{"compound": "PdTeO3", "space_group": "P21/m", "method": "r²SCAN+rVV10", "density of states effective mass of holes [m_e]": 2.0, "valence band effective density of states Nv at room temperature [cm^-3]": 7.1e+19, "ΔE(VB1–VB2) [eV]": 0.63}
{"compound": "SnCaO3", "space_group": "No. 148", "system": "substitutional La impurity at the Ca site, at the chemical potential limit most favorable to the defect", "method": "r²SCAN with HSE06 band edges", "defect formation energy at mid-gap [eV]": -0.19}
{"compound": "amorphous Hf71Mg16Ti13 oxide", "method": "r²SCAN+rVV10", "remark": "a learned potential made the glass", "density [g/cm3]": 8.197, "Young's modulus (Y) [GPa]": 145.829, "average cation coordination number": 6.137, "average bond length [Å]": 2.081, "formation energy E_f [eV/atom]": -3.593}
{"compound": "ScHf2Zn6", "space_group": "P6/mmm", "method": "r2SCAN meta-GGA", "remark": "metallic, and in good metals electrons carry most of the heat", "K/μ": 1.47, "longitudinal sound velocity [km/s]": 4.89, "transverse elastic wave velocity vt [km/s]": 2.92, "mean sound speed [km/s]": 3.23, "θ_Debye [K]": 376, "glass limit of κ_lat [W m⁻¹ K⁻¹]": 0.91}
{"compound": "CaCrGe3", "space_group": "P63/mmc", "method": "r2SCAN meta-GGA", "highest spin moment in any atom-centred sphere [Bohr magnetons]": 2.57, "average spin splitting in the highest 1 eV of occupied states [eV]": 0.064, "average spin splitting in the lowest 1 eV of unoccupied states [eV]": 0.083, "maximum spin polarisation of the current [%]": 0.0, "altermagnetic stabilisation energy, min E_other − min EAM [meV per magnetic atom]": 53}
{"compound": "Pd2MgCa", "space_group": "No. 225", "method": "r2SCAN meta-GGA", "total magnetic moment per atom [μB per atom]": 0.0}
{"compound": "C13H14N2O2", "space_group": "P-1", "method": "r²SCAN+rVV10", "average Bader charge of C [e]": 0.31, "average Bader charge of H [e]": 0.08, "average Bader charge of O [e]": -1.23, "average Bader charge of N [e]": -1.33}
{"compound": "Hf2Ta2C3", "space_group": "C2/m", "system": "(100) surface, ending in half a plane of C over Hf", "method": "r2SCAN meta-GGA", "out-of-plane displacement of outer carbon atoms (positive away from the slab centre) [Å]": -0.19}
{"compound": "CrB-type RuTh", "method": "PBEsol with spin–orbit coupling", "phonon energy ħω below which 50% of the resistivity ρ(77 K) arises [meV]": 11}
{"compound": "HCl", "space_group": "P63mc", "method": "DFT-LDA", "cell volume per atom [A^3/atom]": 16, "experiment": "HCl (Cmc21): volume = 19.77 Å³/atom (diffraction)"}
{"compound": "In5Fe", "space_group": "No. 140", "method": "r2SCAN meta-GGA", "enthalpy of formation [eV/atom]": 0.1}
{"compound": "Be2FrBO3F2", "space_group": "No. 155", "system": "+1% (0001) biaxial strain", "method": "DFT (PBEsol)", "remark": "without LO-TO splitting", "highest Γ-point phonon frequency [1/cm]": 1258}
{"compound": "Ac2Ce3LaN6", "space_group": "No. 12", "method": "HSE06 hybrid DFT", "computed bandgap energy [eV]": 0.0}
{"compound": "YTiInAl", "space_group": "P4mm", "method": "HSE06 hybrid DFT", "remark": "not the ground state", "computed bandgap energy [eV]": 0.0}
{"compound": "orthorhombic Cu2BaSe2", "method": "HSE06+D3", "cell volume per atom [A^3/atom]": 21, "experiment": "volume = 21.78 Å³/atom (diffraction)"}
{"compound": "GaScO3", "space_group": "No. 148", "system": "constrained to the ScAlO3 lattice", "method": "HSE06 hybrid DFT", "computed bandgap energy [eV]": 6.7}
{"compound": "Ti8Pb8O23", "space_group": "No. 6", "method": "r²SCAN+U", "modulus of rigidity [GPa]": 37.0, "Young's modulus (Y) [GPa]": 92.9, "Poisson's ratio ν": 0.26, "density [g/cm3]": 7.68, "bulk modulus [GPa]": 20.5, "universal anisotropy": 18}
{"compound": "BaAs2P", "space_group": "C2/m", "method": "DFT-LDA", "cell volume per atom [A^3/atom]": 25}
{"compound": "GaCu2Ca", "space_group": "No. 194", "method": "r2SCAN meta-GGA", "DOS(EF) [per eV per atom]": 0.36}
{"compound": "MnFr2Se2", "space_group": "No. 72", "method": "r²SCAN+rVV10", "distance to the convex hull [meV per atom]": 0.0, "density [g/cm3]": 5.90, "SOC-corrected formation energy [eV/atom]": -1.261}
{"compound": "NiLaP", "space_group": "No. 194", "method": "r2SCAN meta-GGA", "absorption cross section per unit volume of a small sphere in water from 400 to 700 nm [μm²/μm³]": 16, "absorption cross section per unit volume of a small sphere in water from 700 to 1350 nm [μm²/μm³]": 7.1}
{"compound": "wurtz-kesterite ZnCu2SiS4", "system": "S monovacancy, 2a site at (0.62, 0.14, 0.99)", "method": "DD-RSH-CAM", "(2+/0) charge transition level above the VBM [eV]": 0.68, "(2+/0) charge transition level below the CBM [eV]": 3.05, "(0/-) charge transition level above the VBM [eV]": 2.74, "(0/-) charge transition level below the CBM [eV]": 0.99, "(-/2-) charge transition level above the VBM [eV]": 2.94, "(-/2-) charge transition level below the CBM [eV]": 0.80}
{"compound": "AuYLa", "space_group": "No. 38", "method": "r2SCAN meta-GGA", "orbital-resolved DOS at EF for La 5d (eV⁻¹ per La atom)": 0.84, "orbital-resolved DOS at EF for La 4f (eV⁻¹ per La atom)": 0.10, "orbital-resolved DOS at EF for Y 4d (eV⁻¹ per Y atom)": 0.81, "orbital-resolved DOS at EF for Au 5d (eV⁻¹ per Au atom)": 0.056}
{"compound": "CuSrO2", "space_group": "No. 63", "system": "substitutional Nb impurity at the Cu site, 1 of 8 replaced", "method": "AM05", "remark": "doubtful: it includes the strain energy of another functional's geometry", "energy of substitution [eV]": -3.9}
{"compound": "Mg2SrS3", "space_group": "No. 164", "system": "H interstitial", "method": "r²SCAN with HSE06 band edges", "(+/-) charge transition level above the VBM [eV]": 2.08, "(+/-) charge transition level below the CBM [eV]": 1.45}
{"compound": "AgRhBa4", "space_group": "No. 15", "method": "r²SCAN+rVV10", "maximum ρλ over the transport axes [×10⁻¹⁶ Ω m²]": 103}
{"compound": "half-Heusler PdMgSb", "system": "121Sb Mössbauer parameters", "method": "r2SCAN meta-GGA", "Sb isomer shift δ (vs. InSb) [mm/s]": 1.10, "electric quadrupole interaction parameter eQV_zz for antimony [mm/s]": 0.00}
{"compound": "TlPO3", "space_group": "No. 14", "method": "r2SCAN meta-GGA", "electron DOS effective mass [m_e]": 0.95, "300 K effective density of conduction-band states NC [cm^-3]": 2.3e+19, "E_CB2 − E_CB1 [eV]": 0.42, "hole effective mass [m_e]": 4.0, "density of states effective mass of holes [m_e]": 5.1, "valence band effective density of states Nv at room temperature [cm^-3]": 2.9e+20}
{"compound": "La2Ni3Ga2", "space_group": "Cmcm", "method": "r2SCAN meta-GGA", "cell volume per atom [A^3/atom]": 19}
{"compound": "SrPb2F6", "space_group": "Immm", "method": "HSE06 hybrid DFT", "computed bandgap energy [eV]": 5.9}
{"compound": "In2Sm5Te2", "space_group": "No. 64", "method": "r²SCAN+rVV10", "bulk modulus [GPa]": 61}
{"compound": "thenardite-type Ag2SO4", "method": "GW (G₀W₀@r²SCAN)", "computed minimum direct energy gap [eV]": 3.462}